Computed values

Q: What does r2SCAN meta-GGA give for durangite (NaAl(AsO₄)F)?
A: The √⟨u_a²⟩ of As at 298 K is 0.058 Å, the √⟨u_b²⟩ of As at 298 K is 0.056 Å, the rms vibrational amplitude of arsenic in the c direction at 298 K is 0.065 Å, the √⟨u_a²⟩ of O at 298 K is 0.077 Å, the √⟨u_b²⟩ of O at 298 K is 0.079 Å and the rms vibrational amplitude of oxygen in the c direction at 298 K is 0.091 Å.

Task: estimate the PET-OMat-S (machine-learned potential) result for monoclinic NbMoHfTiO₈ in P2.
Answer: arithmetic mean of the Voigt and Reuss shear moduli 40.36 GPa, isotropic Young's modulus in the Voigt–Reuss–Hill (VRH) scheme 112.0 GPa, highest Γ-point phonon frequency of the simulation cell 798.7 1/cm, excess enthalpy over a mechanical mixture of C222 NbMoTi₂O₈ and C222 NbMoHf₂O₈ 0.854 meV atom⁻¹, ν_VRH 0.388 and speed of sound (longitudinal, polycrystalline) 6.281 km/s

Q: What does r²SCAN+rVV10 give for trigonal CsPd₂Te₃ in P-3m1?
A: The number of electrons in occupied 5p states per Te atom is 4.4 and the centre of gravity of the occupied Te 5p states with respect to the top of the valence band is -2.62 eV.

Q: What does r²SCAN with HSE06 band edges give for the point defect N_{O} in orthorhombic scandium niobate in Pnc2 (multiplicity 4, Wyckoff letter c, fractional position 0.34, 0.74, 0.57) (remark: further charges may be stable)?
A: The zero-phonon line for electron capture in charge state 0 is 3.23 eV, the relaxation energy for electron capture in charge state 0 is 1.06 eV, the mean phonon energy of the q → q − 1 electron-capture transition with q = 0 is 62 meV, the lower limit of the Huang-Rhys parameter for electron capture at q = 0 is 17.1, the classical nonradiative multiphonon (NMP) barrier for electron capture in charge state 0 is 1.11 eV and the peak photon energy emitted if electron capture by the 0 charge state is radiative is 2.17 eV.

Q: What does r²SCAN+rVV10 give for V(110) on top of LaScO₃(010)?
A: The metal–substrate distance is 1.28 Å.

Task: estimate the r2SCAN meta-GGA result for AlH3 in Fd-3m (at 300 K).
Answer: 100 × F_cubic/F_harmonic at classical thermal displacements 19, four-phonon scattering as a percentage of all scattering of heat-carrying phonons 5 and coherences' conductivity κ_C as a percentage of total lattice thermal conductivity 1

Task: estimate the isotropic Eliashberg theory in r²SCAN result for HoPd5As in P4/mmm.
Answer: r2SCAN superconducting transition temperature from isotropic Eliashberg theory including any spin-orbit correction 0.0 K

Q: What does MS-PBEl give for orthorhombic Au₃Ag in Cmmm (remark: doubtful: it includes the strain energy of another functional's geometry)?
A: The ΔH_f is -0.04 eV per atom.

Task: estimate the r2SCAN meta-GGA result for tetragonal Sr₂IrGa₇ in P-4m2.
Answer: interband part of Im ε(ω) at a photon energy of 3 eV 14 and interband part of Im ε(ω) at a photon energy of 5 eV 7.3

Q: What does r²SCAN+rVV10 give for monoclinic ZnInGeAs₃ in Cm (remark: without LO-TO splitting)?
A: The top zone-centre optical mode is 276 1/cm.

Task: estimate the r2SCAN meta-GGA result for rhombohedral Ag₃TeS in R-3.
Answer: Re(ε) at 633 nm 8.5 and ε_2 at 633 nm 4.4

Task: estimate the r2SCAN meta-GGA result for NASICON-type KHf₂(PO₄)₃ (at 300 kelvin).
Answer: phonon thermal conductivity along the a axis 1.3 W/mK, lattice thermal conductivity along [010] 1.3 W/mK and lattice thermal conductivity along the c axis 1.1 W/mK

Q: What does DFT (PBEsol) give for Cd2HgZnS4 in Pmm2?
A: The electron effective mass is 0.09 m_0.

Task: estimate the r²SCAN+rVV10 result for orthorhombic ordered KBr₀.₇₅Cl₀.₂₅ in Cmmm.
Answer: splitting of the top two valence bands 0.00 eV

Q: What does r²SCAN+rVV10 give for monoclinic Pt₃Si(10-1) on an orthorhombic MoO₃(100) substrate?
A: The shortest interatomic distance across the interface is 1.61 Å and the potential step due to the interface dipole is -1.41 eV.

Q: What does r2SCAN meta-GGA give for monoclinic Sc₆BiAs₂S₃ in C2/m?
A: The magnitude of the As quadrupole coupling constant is 5.73 MHz and the frequency of the uppermost As NQR line is 2.92 MHz.

Q: What does HSE06 hybrid DFT give for an As_{N}-Sc_{Ga} pair in wurtzite gallium nitride?
A: The binding energy of the complex (positive if bound) for (As_{N}-Sc_{Ga})•• formed from As_{N}• + Sc_{Ga}× + h⁺ is -0.01 eV, the binding energy of the complex (positive if bound) for (As_{N}-Sc_{Ga})• formed from As_{N}• + Sc_{Ga}× is -0.05 eV and the binding energy of the complex (positive if bound) for (As_{N}-Sc_{Ga})× formed from As_{N}× + Sc_{Ga}× is -0.15 eV.

Q: What does optB86b-vdW give for cubic trivanadium silicide?
A: The V/N is 12.8 Å³ per atom.
In the lab, it shows a volume of 13.03 Å³/atom (diffraction).

Q: What does r²SCAN+rVV10 give for monoclinic Cu(ClO₄)₂·8H₂O in P2₁/c?
A: The Cu local moment is 0.75 Bohr magnetons.

Task: estimate the r2SCAN meta-GGA result for Li4ZrS4 in C2/m.
Answer: ΔH_f -1.62 eV per atom

Q: What does r2SCAN meta-GGA give for tetragonal MgCuZn in P-4m2?
A: The Re(ε) at 633 nm is -19 and the ε_2 at 633 nm is 17.

Q: What does r²SCAN+rVV10 give for half-Heusler VFeSb(110) on a cubic BAs(110) substrate?
A: The ideal work of separation (W_sep) is 2.16 J/m², the shortest interatomic distance across the interface is 2.10 Å and the potential step due to the interface dipole is -1.08 eV.

Task: estimate the r2SCAN meta-GGA result for rhombohedral ordered Hf₀.₇₅Zr₀.₂₅O₂ in R-3m (15 GPa).
Answer: relative change in volume ΔV/V_0 -4.833 %

Q: What does r²SCAN+U give for cubic MnSc₂O₄ in Fd-3m?
A: The ΔH_f is -3.38 eV per atom.

Q: What does r2SCAN meta-GGA give for La2Ni4PtSb3 in P-4m2?
A: The wavelength at the reflectance minimum is 390 nm and the reflectivity at the bottom of the spectral dip is 35 %.

Q: What does r²SCAN, for its lowest face give for rhombohedral Li₃YCu₈ in R3m?
A: The E_surf is 1.18 J/m² and the Φ is 3.91 eV.

Task: estimate the r2SCAN meta-GGA result for tetragonal iron platinum in P4/mmm (lattice fixed to that of TaPt).
Answer: minimum optical phonon frequency ω_min at the Γ point (imaginary modes negative) 96.47 1/cm

Q: What does r²SCAN+rVV10 give for glassy germanium-tellurium-selenium-sulfur (32 at.% Ge, 21 at.% Te, 28 at.% Se and 19 at.% S) (remark: a learned potential made the glass)?
A: The density d is 4.24 g/cm3.

Q: What does PBEsol+DMFT give for rhombohedral CsCoS₂ in R3m (lattice fixed to that of CsIrS₂)?
A: The maximum PM-phase persistent d-shell moment is 0.034 Bohr magnetons and the largest equal-time local magnetic moment of any d shell is 1.337 Bohr magnetons.

Task: estimate the DFT (PBEsol) result for hexagonal PtAu₃ in P-6m2.
Answer: V/N 16.5 Å³ per atom

Task: estimate the r²SCAN+U shifted to the HSE06 gap result for tetragonal CrGeMoO₆ in P4₂nm.
Answer: refractive index perpendicular to the c axis at 589 nm 2.56 and refractive index n in the crystallographic c direction at λ = 589 nm 2.61

Task: estimate the HSEsol result for monoclinic InGa₃NAs₃ in Pm ((010) plane strained biaxially by +3%, remaining dimensions unchanged).
Answer: calculated band gap 0.00 eV